Simulation summary

Al4Pt3CoY2 (P-4m2, #115) by DFT-r2SCAN => plasma frequency 3.31 eV, rms Fermi velocity 3.52 ×10⁵ m/s, resistivity times mean free path 17.4 ×10⁻¹⁶ Ω m², lowest plasma frequency 2.59 eV, highest plasma frequency 3.61 eV, resistivity times mean free path along best axis 14.3 ×10⁻¹⁶ Ω m²
Sr2Au6ZnSn (C2/m) by DFT-r2SCAN => plasma frequency 3.98 eV, rms Fermi velocity 6.96 ×10⁵ m/s, resistivity times mean free path 23.2 ×10⁻¹⁶ Ω m², lowest plasma frequency 2.94 eV, highest plasma frequency 4.89 eV, resistivity times mean free path along best axis 16.6 ×10⁻¹⁶ Ω m²
Ni2CaAs2 (P4/nmm, #129) by DFT-r2SCAN => plasma frequency 3.91 eV, rms Fermi velocity 4.10 ×10⁵ m/s, resistivity times mean free path 14.8 ×10⁻¹⁶ Ω m², lowest plasma frequency 3.27 eV, highest plasma frequency 4.20 eV, resistivity times mean free path along best axis 12.7 ×10⁻¹⁶ Ω m²; vs measured: Ni2CaAs2 (I4/mmm): plasma energy 4.34 eV (single crystal, in the basal plane, 300 K, ab-plane reflectance)
Rh2NbTi5 (I4/mmm, #139) by DFT-r2SCAN => plasma frequency 3.62 eV, rms Fermi velocity 3.25 ×10⁵ m/s, resistivity times mean free path 13.6 ×10⁻¹⁶ Ω m², lowest plasma frequency 3.30 eV, highest plasma frequency 4.20 eV, resistivity times mean free path along best axis 9.53 ×10⁻¹⁶ Ω m²
In2GaBi (P4/mmm) by r²SCAN+rVV10 => plasma frequency 8.44 eV, rms Fermi velocity 12.7 ×10⁵ m/s, resistivity times mean free path 9.42 ×10⁻¹⁶ Ω m², lowest plasma frequency 7.47 eV, highest plasma frequency 8.89 eV, resistivity times mean free path along best axis 8.39 ×10⁻¹⁶ Ω m²
Co2Fe (Cmcm, #63) by DFT-r2SCAN => plasma frequency 7.31 eV, rms Fermi velocity 5.80 ×10⁵ m/s, resistivity times mean free path 6.98 ×10⁻¹⁶ Ω m², lowest plasma frequency 7.15 eV, highest plasma frequency 7.55 eV, resistivity times mean free path along best axis 6.40 ×10⁻¹⁶ Ω m²
AuRhZr (I4mm, #107) by DFT-r2SCAN => plasma frequency 3.26 eV, rms Fermi velocity 3.08 ×10⁵ m/s, resistivity times mean free path 16.4 ×10⁻¹⁶ Ω m², lowest plasma frequency 2.70 eV, highest plasma frequency 3.50 eV, resistivity times mean free path along best axis 14.2 ×10⁻¹⁶ Ω m²
GaIrFe2 (F-43m, #216) by DFT-r2SCAN => plasma frequency 5.67 eV, rms Fermi velocity 5.02 ×10⁵ m/s, resistivity times mean free path 9.40 ×10⁻¹⁶ Ω m², spin polarisation of current 54 %
GaPt6Fe5 (Immm, #71) by DFT-r2SCAN => plasma frequency 5.23 eV, rms Fermi velocity 5.64 ×10⁵ m/s, resistivity times mean free path 14.2 ×10⁻¹⁶ Ω m², lowest plasma frequency 4.84 eV, highest plasma frequency 5.81 eV, resistivity times mean free path along best axis 12.8 ×10⁻¹⁶ Ω m²
Ag9Zn2In (P4/mmm) by DFT-r2SCAN => plasma frequency 7.72 eV, rms Fermi velocity 11.9 ×10⁵ m/s, resistivity times mean free path 10.2 ×10⁻¹⁶ Ω m², lowest plasma frequency 7.30 eV, highest plasma frequency 7.93 eV, resistivity times mean free path along best axis 9.70 ×10⁻¹⁶ Ω m²
AlRb3F7 (P4/mbm, #127) by DFT-r2SCAN => plasma frequency 0.68 eV, rms Fermi velocity 0.51 ×10⁵ m/s, resistivity times mean free path 60.4 ×10⁻¹⁶ Ω m², lowest plasma frequency 0.29 eV, highest plasma frequency 0.80 eV, resistivity times mean free path along best axis 43.7 ×10⁻¹⁶ Ω m²
InAgZr (P-6m2, #187) by DFT-r2SCAN => plasma frequency 2.41 eV, rms Fermi velocity 4.13 ×10⁵ m/s, resistivity times mean free path 36.1 ×10⁻¹⁶ Ω m², lowest plasma frequency 1.94 eV, highest plasma frequency 3.15 eV, resistivity times mean free path along best axis 21.6 ×10⁻¹⁶ Ω m²